DFT results

We ran r²SCAN on TiAl4GeO10 (space group Amm2) (in the unit cell of Al4HfTiO10) and found that its calculated smallest direct gap is 3.758 eV. We ran GLLB-SC on CdHfO3 (space group R-3) (at 6 GPa) and found that its calculated smallest direct gap is 5.630 eV. When Sc2Ba2O5 (space group C2/m) (in the unit cell of Ba2In2O5) is calculated with HSE, the calculated smallest direct gap is 5.363 eV. We ran HSE on SnScIO6 (space group P312) (+1.2% equibiaxial strain in (0001)) and found that its calculated smallest direct gap is 2.189 eV. We ran GLLB-SC on PdNa2C2 (space group P-3m1) ([0001] axis strained by -3.6%, remaining dimensions unchanged) and found that its calculated smallest direct gap is 2.140 eV. In the lab, unstrained PdNa2C2 (P-3m1) shows a smallest direct gap of 2.09 eV (powder, diffuse reflectance). We ran CAM-B3LYP on InAl3AsP3 (space group Amm2) and found that its calculated smallest direct gap is 4.546 eV. We ran HSE06+D3(BJ) on zirconium molybdate (space group C2/m) and found that its calculated smallest direct gap is 4.750 eV. We ran r²SCAN on Ag2CO3 (space group P21/m) (+2.25% shear strain between [001] and [010]) and found that its calculated smallest direct gap is 1.551 eV. When Ba2Te2SeS (space group P1) (-2.4% biaxial strain in the (001) plane) is calculated with HSE, the calculated smallest direct gap is 1.528 eV and the mean in-plane stress, positive in tension is -1.397 GPa. When Mg3ZnO4 (space group Pmmm) (at 12 GPa) is calculated with HSE, the calculated smallest direct gap is 5.895 eV. We ran mBJ on Na2SrPbCl6 (space group R3) and found that its calculated smallest direct gap is 5.633 eV. We ran HSE12s on alpha-quartz germania ([1-100] axis strained by +1.6%, remaining dimensions unchanged) and found that its calculated smallest direct gap is 5.927 eV. In the lab, unstrained GeO2 (hexagonal, quartz type, P3121) shows a band gap of 6.6 eV. When tellurium dioxide (space group Fdd2) (+1.5% [100]/[010] shear strain) is calculated with HSE, the calculated smallest direct gap is 5.249 eV, the energy relative to the unstrained cell is 1.265 meV/atom and the shear stress is 1.630 GPa. As measured, unstrained TeO2 (alpha-TeO2 (paratellurite), P41212) has a smallest direct gap of 3.79 eV (powder, diffuse reflectance spectroscopy). When SiGe5 (space group Imm2) is calculated with HSEsol, the calculated smallest direct gap is 1.434 eV. When C16H8N2 (space group P-1) (under 2 GPa pressure) is calculated with DFT-LDA, the calculated smallest direct gap is 1.368 eV. We ran HSE on sodium carbonate (space group P63/mcm) and found that its calculated smallest direct gap is 6.822 eV. We ran DSH on magnesium oxide and found that its calculated smallest direct gap is 8.461 eV. Measurements on it find a band gap of 7.83 eV. When barium peroxide (space group Cmcm) is calculated with GGA-PBEsol, the calculated smallest direct gap is 2.809 eV. When Pb4Sr2O4BrCl3 (space group P1) (-2% equibiaxial strain in (001)) is calculated with r2SCANh, the calculated smallest direct gap is 3.343 eV. When Al2InAg3Se6 (space group I-4) (under 6 GPa pressure) is calculated with B3PW91, the calculated smallest direct gap is 2.254 eV. We ran HSE on CaSrBa2Se4 (space group P2/m) and found that its calculated smallest direct gap is 2.821 eV. We ran r²SCAN on InGa2AlAs4 (space group I-42m) and found that its calculated smallest direct gap is 0.996 eV. We ran DFT-LDA on Mg8Si3GeO16 (space group Pm) and found that its calculated smallest direct gap is 4.349 eV. When Pb3Ge5Se2Te6 (space group Cm) ([100] axis strained uniaxially by +0.5%) is calculated with HSE, the calculated smallest direct gap is 0.809 eV.